First-principles data

According to r²SCAN+rVV10, Fr4AtBr3 (Cmmm) has a computed minimum direct band gap of 3.64 eV, a bandgap calculated with spin–orbit coupling (SOC) of 2.95 eV and a computed smallest direct gap including spin–orbit coupling (SOC) of 2.95 eV.

At the r²SCAN level, Sc2Ir5InB2 (P4/mbm) shows an occupation n_5p per In atom of 2.4, an occupied In 5p band centre relative to E_F of -4.10 eV, an occupation n_2p per B atom of 2.6 and an occupied B 2p band centre relative to E_F of -5.22 eV.

At the r²SCAN+DMFT at 600 K with a fixed double counting level, Mn2Fe3Ge (P6_3/mmc) (double counting: fixed, bands: r2scan, kelvin: 600) shows a magnetic-ion contribution to the states at the poorer edge of the DMFT gap (0 if there is no gap or a wide band sets it) of 0.00 % and an average long-lived magnetic moment of the Mn atoms from DMFT of 3.45 μ_B.

According to PBEsol+SOC, CsK2Cl3 (P-3m1) has a computed band gap of 4.75 eV.

At the r²SCAN level, Co3Zn2Ga2 (R-3m) shows an EFG V_zz (Zn) of -3.55 ×10²¹ V/m², a zinc electric field gradient (EFG) asymmetry parameter of 0.10, an unsigned quadrupole coupling constant (QCC) of Zn of 10.5 MHz, a frequency of the uppermost Zn NQR line of 3.14 MHz, an EFG V_zz (Ga) of 6.24 ×10²¹ V/m² and a gallium electric field gradient (EFG) asymmetry parameter of 0.03.

According to DFT-LDA, a (110)-oriented PuRu surface (Pm-3m) (11.7 Å thick film) (remark: doubtful) has a net magnetic moment μ of 2.17 μB/atom.

According to r²SCAN, TiMoN2 (P-6m2) has a volume per atom of 9.7 Å3/atom.

At the G0W0 with spin-orbit coupling level, PbZrO4 (P2/c) shows a computed band gap of 3.42 eV.

At the r²SCAN level, Li2GeS3 (Imm2) shows a computed band gap of 1.63 eV.

According to r²SCAN, the (001) surface of La2C2Cl (C2/c) (ending in Cl over La) has a work function φ of 2.45 eV.

At the r²SCAN+rVV10 level, In2S5 (C2/c) shows a mean In Bader volume of 17.6 Å^3 and a mean S Bader volume of 26.4 Å^3.

According to r²SCAN+U, RbPb2PuCl8 (P-1) has a shortest Pu–Cl distance of 2.72 Å, a shortest Pb–Cl distance of 2.75 Å and a shortest Rb–Cl distance of 3.18 Å.

According to r²SCAN, MgBe8P6 (R-3m) has a net magnetic moment μ of 0.00 μB/atom.

According to DFT-LDA, CoPd7 (I4/mmm) has a near-Fermi-level density of states (DOS, window half-width ≈ 0.2 eV) of 1.536 states/eV per atom, a spin polarization around the Fermi energy of -40.83 % and a largest local magnetic moment (spin contribution) of 2.036 μ_B.

According to r²SCAN, CaMg4Zn (Pmma) has a volume per atom of 24.0 Å3/atom.

At the r²SCAN level, YbOs2Al10 (Cmcm) shows a Drude plasma frequency of 2.03 eV, a square root of the mean-square Fermi velocity of 2.45 ×10⁵ m/s, a product of resistivity and mean free path of 32.7 ×10⁻¹⁶ Ω m², an ω_p,min of 1.76 eV, a maximum Drude plasma frequency of 2.24 eV and a ρ × λ (best axis) of 27.4 ×10⁻¹⁶ Ω m².

At the r²SCAN level, RuIr3Si2 (Pmc21) shows an EFG V_zz (Ru) of 2.62 ×10²¹ V/m², an unsigned quadrupole coupling constant (QCC) of Ru of 29.2 MHz and a frequency of the uppermost Ru NQR line of 8.47 MHz.

According to r²SCAN, CeNiGe (P63/mmc) has a net magnetic moment μ of 0.00 μB/atom.

As measured, CrPS4 (C2/m) has an optical gap of 1.4 eV (optical absorption edge). At the HSE level, CrPS4 (C2/m) shows a computed minimum direct band gap of 2.21 eV.

At the r²SCAN+rVV10 level, a (20-3)-oriented SnC2O4 surface (C2/c) (outermost layer O, subsurface C, from the bulk band edges) shows a surface electron affinity of 3.72 eV.

According to r²SCAN+rVV10, a disordered solid solution of SnS1−xTex (x = 0.5) (Pnma) has a heat of mixing of 29.1 meV atom⁻¹, an enthalpic interaction parameter of 0.233 eV per shared site, a ρ of 5.72 g cm⁻³ and a relative volume of mixing ΔV_mix/V_Vegard of 2.1 %.

At the HISS level, L10 NiPd (remark: doubtful: it relaxed to a cell whose proportions differ from the given one's by over 8%) shows a volume per atom of 13.7 Å3/atom.

At the r²SCAN level, Rb4Mg3H10 (Cmce) shows a distance to the convex hull of 0.0 meV atom⁻¹, a cohesive energy of 2.19 eV/atom and a ρ of 2.49 g cm⁻³.

At the AMSET without the carriers' screening of phonons (r²SCAN's bands fitted to HSE06's, with spin-orbit coupling) level, In4S3 (Pnnm) (temperature: 900, bands: hse06, carriers: holes, doping: 19) shows a Seebeck coefficient calculated with AMSET at 900 K and a hole concentration of 10¹⁹ cm⁻³ of 397 μV K⁻¹.